Calculations on In₂SbP [I4̄2d] with r2SCAN's bands fitted to HSE06's (with spin-orbit coupling) yield an Eg used (HSE06+SOC) of 0.69 eV.
With PET-OMat-S (machine-learned potential), we obtain for VNb₃C₂N₂ [Pmm2] (remark: without LO-TO splitting) a highest optical phonon frequency at Γ of 704 cm⁻¹.
With DFT-r2SCAN, we obtain for the (1 0 2̄) CsSbS₂ surface [P2₁/c] a surface energy per unit area of 0.17 J/m2.
Calculations on Ti2Ru3Sb2 [R3m] (at 300 K) with DFT-r2SCAN yield a lattice thermal conductivity of 11 W/m-K, a κL (isotopically pure) of 12 W/m-K, a lattice thermal conductivity including grain-boundary scattering (100 nm grains) of 6.9 W/m-K, a phononic thermal diffusivity of 5.0 mm²/s, a CV per unit volume of 2.29 MJ/(m³ K) and a heat-capacity-weighted anharmonic linewidth (% of frequency) of 0.39.
In the lab, unstrained SnCuNi2 (Fm-3m) shows a volume of 13.05 Å³/atom (diffraction). With PET-MAD-S 1.6 (machine-learned potential), we obtain for SnCuNi₂ [I4/mmm] (biaxial ε∥ = +1%, (001) plane) a V/N of 12.9 A^3/atom.
Calculations on Au₄LaAs [F4̄3m] with DFT-r2SCAN yield a number of 4s electrons per arsenic atom in filled states of 1.8, an EF-referenced center of mass of the occupied As 4s partial DOS of -10.35 eV, a number of 4p electrons per arsenic atom in filled states of 3.8 and an EF-referenced center of mass of the occupied As 4p partial DOS of -2.40 eV.
Calculations on Ag vacancy in Ag2GeTeS2 [Imm2] (in the growth that favours it most) with r2SCAN+rVV10 with HSE06 band edges yield a defect formation energy of the 0 charge state for EF at the valence band edge of 0.83 eV and a defect formation energy of the -1 charge state for EF at the valence band edge of 0.87 eV.
With DFT-r2SCAN, we obtain for stannite SnBeCu₂S₄ a hole Fröhlich coupling constant of 0.36 and a Fröhlich coupling constant αe of 0.19.
Calculations on Al₅CuNiLa [Imm2] with DFT-r2SCAN yield an elastic tensor component C44 of 54.7 GPa, an elastic tensor component C55 of 72.1 GPa and an elastic tensor component C66 of 87.0 GPa.
Calculations on RuNi₂AgO₆ [R3] with r2SCAN+U yield an Ag magnetic moment of -0.44 μB and a Ru magnetic moment of 1.15 μB.
With r2SCAN+U, we obtain for Co₂TeO₃F₂ [Pnma] an energy separation to the next valence band of the same spin of 0.00 eV.
With r2SCAN+U+rVV10, we obtain for Co₂BiCsBr₈ [R3̄] an energy separation to the next valence band of the same spin of 0.00 eV.
Calculations on Ba4ZnCd [Cmmm] with PET-OMat-S (machine-learned potential) yield a lowest zone-center optical phonon frequency (negative if imaginary) of 42.62 cm⁻¹.
With DFT-r2SCAN, we obtain for Zn₃Zr₄ [I4/mmm] an ε′(633 nm) of 1.1 and an imaginary dielectric function ε2(633 nm) of 24.
With DFT-r2SCAN, we obtain for IrWNb₆ [Amm2] an incompressibility of 219 GPa.
With WC, we obtain for a (100) film of Nb3W4Mo4 (about 14 Å thick (on the ordered crystal's own axes)) a DOS within ~0.2 eV of EF of 0.608 states/eV per atom.
Calculations on Al₁₇O₂₁N₃ [P1] with DFT-r2SCAN yield an elastic tensor component C24 of -14.4 GPa, an elastic tensor component C25 of 2.5 GPa, an elastic tensor component C26 of 3.1 GPa, an elastic tensor component C34 of -11.2 GPa, an elastic tensor component C35 of -1.4 GPa and an elastic tensor component C36 of -0.2 GPa.
With DFT-HSE06, we obtain for Hg₂P₂O₇·2H₂O [P1̄] a computed band gap of 3.77 eV.
Calculations on SnMnMg₂O₆ [R3] (absolute temperature 600 K) with r2SCAN+U yield a cubic anharmonic force as a percentage of the harmonic force at classical thermal displacements of 20, a 4ph percentage of the scattering rate of heat-carrying modes of 5 and a percentage of κ_lat carried by phonon coherences of 8.
With DFT-HSE06, we obtain for Cd₂HgO₃ [R3̄m] an ω_max(Γ) in HSE06 without LO-TO splitting of 673 cm⁻¹, a HSE06 Raman efficiency of the most intense line above 50 cm⁻¹ of 1521.8 10⁻⁹ per cm and steradian, a HSE06-calculated total Raman efficiency S_tot for shifts above 50 cm⁻¹ without LO lines of 1948.7 10⁻⁹ per cm and steradian, a HSE06 area fraction of the strongest peak in the Raman spectrum of 78 % and a HSE06 Raman shift of the most intense line of 663 cm⁻¹.
With r2SCAN+rVV10, we obtain for WMoS4 [Pmmn] a V/N of 18.3 A^3/atom.
Calculations on ZnMg₂As₂ [P3m1] with r2SCAN+rVV10 yield a computed band gap of 0.96 eV.
Calculations on ZnCs₂Br₄ [Pnma] with r2SCAN+rVV10 yield a G-modulus of 6.9 GPa, a Young's modulus of elasticity of 17.8 GPa, a lateral contraction ratio ν of 0.30, a ρ of 4.20 g/cm^3, a bulk modulus of 14.6 GPa and an elastic anisotropy (universal index) of 0.21.
With r2SCAN+U and HSE06, we obtain for Mn-cordierite (Al₄Mn₂Si₅O₁₈) a wavenumber of the most intense infrared band of 904 cm⁻¹, an intensity of the strongest IR band of 3501 km/mol, a ΣI_IR of 21096 km/mol and an ωLO,max of 1229 cm⁻¹.